potassium fluorotrioxochromate(VI) (KCrO3F) [P1] by DFT (r2SCAN) => cell volume per atom 16.0 Å3/atom
Na2PdSiP2 [Ibam] by DFT (r2SCAN) => cell volume per atom 18.1 Å3/atom
Ba2BiInSe5 (barium bismuth indium selenide) [Cmc21] by r2SCAN + SOC => intrinsic Saa(900 K) -479 μV/K, Seebeck coefficient along b at zero doping and T = 900 K -264 μV/K, c-axis Seebeck coefficient αc (undoped, T = 900 K) 385 μV/K
Cu2ZrTe3 (copper zirconium telluride) [C2/m], holes by HSE06 + SOC => Seebeck coefficient at 300 K and a carrier concentration of 1e+18 cm⁻³ 312 μV/K, Seebeck coefficient at 300 K and a carrier concentration of 1e+19 cm⁻³ 184 μV/K, Seebeck coefficient at 300 K and a carrier concentration of 1e+20 cm⁻³ 57 μV/K
Sc8CTe4Se3 [R-3m] by DFT (r2SCAN) => ħω_p (intraband, unscreened) 1.99 eV, minimum unscreened plasma energy over polarizations 1.45 eV, lowest plasmon excitation energy 17.39 eV, absorptance averaged over the solar spectrum in the opaque limit 59 %, daylight transmittance of a 10 nm film 56 %, width of the hyperbolic region 0.00 eV
Cd3HgS2Te2 [P3m1], +1% uniaxial strain along [0001] by r2SCAN+rVV10+SOC => cell volume per atom 29.7 Å3/atom
Ba3As14(001) [P21/c] covered by titanium nitride (100) [Fm-3m] by r2SCAN+rVV10 => shortest nearest-neighbor distance across the interface 2.63 angstrom, interfacial dipole -2.34 eV
chalcopyrite copper thiogallate, structure from r2SCAN relaxation by DD-RSH-CAM with spin-orbit coupling => computed electronic band gap 2.76 eV [experiment: band gap = 2.43 eV (chalcopyrite)]